## VZnO3F (Pmn21, no. 31)
r2SCAN+rVV10 results
net spin moment: 0.0 μB/atom

## ReMnBa2O6 (Fm-3m, no. 225)
r2SCAN+U results
net spin moment: 0.4 μB/atom
expt.: saturation moment per atom 0.391 μB

## RhCoTlSe3 (P21/m, no. 11)
r2SCAN results
net spin moment: 0.0 μB/atom

## Ti2Au2AgNaO6 (C2, no. 5)
r2SCAN results
net spin moment: 0.0 μB/atom

## L12 Pt3Cr (Pm-3m, no. 221)
HSEsol results
remark: in its own antiferromagnetic order
net spin moment: 0.0 μB/atom
expt.: net moment 0.63 μB/atom (from the magnetisation, on an annealed alloy)

## LiOsCl6 (R-3m), at 1 GPa
PBEsol+SOC results
remark: doubtful: the cells may be in different spin or electronic states, so their differences needn't come from the stated change
net spin moment: 0.3 μB/atom

## Pt2Ni5Sb (Fmmm, no. 69)
r2SCAN results
net spin moment: 0.3 μB/atom

## MnAg3F7 (Cm, no. 8)
r2SCAN+U results
net spin moment: 0.0 μB/atom